Computed values

rhombohedral sodium lanthanum uranium selenide (NaLa2USe6) (space group #146) by r2SCAN+rVV10 -> in-plane electron effective mass m*_ab 8.4 m0
monoclinic yttrium tungsten oxide (Y2W2O7) (space group #12) by r2SCAN+U -> electron effective mass along the b axis 1.5 m0, electron mass 19° off the ab-plane normal 4.3 m0
monoclinic LiUI4Cl2 (space group #5) by r2SCAN+rVV10 -> electron effective mass along the b axis 9.5 m0, effective electron mass at 3° to the a direction 25 m0
monoclinic BaPb2O2Te (space group #11) by r2SCAN+rVV10 -> m_e* at 7° from c 0.23 m0, conduction-band effective mass 7° off the bc-plane normal 1.0 m0, electron effective mass along the b axis 1.6 m0
triclinic C11H14ClN3O2S (space group #2) by r2SCAN+rVV10 -> electron effective mass along the b axis 4.3 m0
francisite-type ErCu3O2(SeO3)2Cl by DFT-r2SCAN -> c-axis electron effective mass 3.2 m0, electron effective mass m_e* along the a direction 3.4 m0, electron effective mass along the b axis 4.5 m0
monoclinic C2H10Br2N4OS2 (space group #13) by r2SCAN+rVV10 -> effective electron mass at 3° to the a direction 1.3 m0, electron effective mass along the b axis 9.1 m0, electron mass 3° off the ab-plane normal 13 m0
orthorhombic barium cobalt oxide (BaCoO3) (space group #63) by r2SCAN+U -> c-axis electron effective mass 0.70 m0, electron effective mass m_e* along the a direction 6.1 m0, electron effective mass along the b axis 16 m0
rhombohedral Rb2Hg(SeO3)2 (space group #166) by DFT-r2SCAN -> in-plane electron effective mass m*_ab 0.40 m0, c-axis electron effective mass 1.5 m0
CuInS2 (space group Pnma) by DFT-r2SCAN -> c-axis electron effective mass 0.11 m0, electron effective mass m_e* along the a direction 0.12 m0, electron effective mass along the b axis 0.12 m0 [experiment: CuInS2 (I-42d): electron mass = 0.16 m_e]
orthorhombic Li2Ga2GeS6 (space group #43) by DFT-r2SCAN -> c-axis electron effective mass 1.3 m0, electron effective mass m_e* along the a direction 1.9 m0, electron effective mass along the b axis 2.3 m0
K2NaAlO3 (space group Cmme) by DFT-r2SCAN -> electron effective mass m_e* along the a direction 0.41 m0, electron effective mass along the b axis 0.44 m0, c-axis electron effective mass 0.49 m0
monoclinic potassium cerium yttrium telluride (K2CeYTe4) (space group #10) by r2SCAN+rVV10 -> electron effective mass m_e* along the a direction 8.1 m0, electron effective mass along the b axis 10 m0, electron effective mass perpendicular to the ab plane 44 m0
trigonal ZnN2F2 (space group #164) by r2SCAN+rVV10 -> in-plane electron effective mass m*_ab 0.59 m0, c-axis electron effective mass 2.8 m0
rhombohedral Ba2Sr(PO4)2 (space group #166) by DFT-r2SCAN -> in-plane electron effective mass m*_ab 1.2 m0, c-axis electron effective mass 1.1 m0
monoclinic C5H6N2OS (space group #14) by r2SCAN+rVV10 -> m_e* at 7° from c 1.9 m0, electron effective mass along the b axis 4.5 m0, conduction-band effective mass 7° off the bc-plane normal 10 m0
monoclinic cesium potassium indium chloride (Cs3K2InCl6) (space group #12) by r2SCAN+rVV10 -> electron effective mass along the b axis 0.55 m0, c-axis electron effective mass 0.70 m0, electron effective mass perpendicular to the bc plane 6.8 m0
Eu2GeMoO8 (space group I-4) by DFT-r2SCAN -> in-plane electron effective mass m*_ab 7.5 m0
rhombohedral lead cerium iron oxide (Pb2CeFeO6) (space group #146) by r2SCAN+U -> in-plane electron effective mass m*_ab 4.1 m0, c-axis electron effective mass 4.7 m0
Zr6O11 (space group Pmm2) by DFT-r2SCAN -> electron effective mass along the b axis 1.1 m0, electron effective mass m_e* along the a direction 1.3 m0
orthorhombic francium palladium hydride (FrPdH) (space group #63) by r2SCAN+rVV10 -> electron effective mass along the b axis 0.42 m0, electron effective mass m_e* along the a direction 0.48 m0, c-axis electron effective mass 1.7 m0
orthorhombic gallium vanadium oxide (GaVO3) (space group #62) by r2SCAN+U -> electron effective mass along the b axis 1.4 m0, c-axis electron effective mass 1.6 m0, electron effective mass m_e* along the a direction 7.4 m0
Li2SnI6 (space group P-31m) by r2SCAN+rVV10 -> in-plane electron effective mass m*_ab 0.51 m0, c-axis electron effective mass 0.57 m0
Ga2Ge2O7 (space group C2/m) by DFT-r2SCAN -> electron effective mass m_e* along the a direction 0.28 m0, electron effective mass perpendicular to the ab plane 0.29 m0, electron effective mass along the b axis 0.30 m0
orthorhombic cesium sodium vanadium selenide (CsNaVSe3) (space group #63) by r2SCAN+rVV10 -> c-axis electron effective mass 0.61 m0, electron effective mass along the b axis 4.2 m0, electron effective mass m_e* along the a direction 6.6 m0
Rb2La2TiS6 (space group C2/m) by r2SCAN+rVV10 -> electron effective mass along the b axis 2.7 m0, conduction-band effective mass 11° off the bc-plane normal 3.2 m0, m_e* at 11° from c 6.2 m0
monoclinic lithium barium molybdenum nitride (LiBa4Mo2N7) (space group #13) by DFT-r2SCAN -> electron effective mass along the b axis 0.90 m0, m_e* at 2° from c 0.93 m0, conduction-band effective mass 2° off the bc-plane normal 17 m0
monoclinic C2H6BaN8O4 (space group #15) by r2SCAN+rVV10 -> m_e* at 2° from c 2.3 m0, conduction-band effective mass 2° off the bc-plane normal 9.9 m0, electron effective mass along the b axis 12 m0
rhombohedral cesium yttrium neptunium telluride (Cs4Y3NpTe8) (space group #166) by r2SCAN+rVV10 -> in-plane electron effective mass m*_ab 0.47 m0, c-axis electron effective mass 0.64 m0
Sr3As4 (space group Fdd2) by r2SCAN+rVV10 -> c-axis electron effective mass 0.44 m0, electron effective mass m_e* along the a direction 0.51 m0, electron effective mass along the b axis 0.52 m0
C8H4Br6 (space group C2/c) by r2SCAN+rVV10 -> effective electron mass at 5° to the a direction 1.5 m0, electron effective mass along the b axis 3.4 m0, electron mass 5° off the ab-plane normal 20 m0
monoclinic lanthanum palladium indium oxide (La2PdInO6) (space group #14) by DFT-r2SCAN -> electron effective mass along the b axis 1.4 m0, conduction-band effective mass 6° off the bc-plane normal 1.8 m0, m_e* at 6° from c 2.5 m0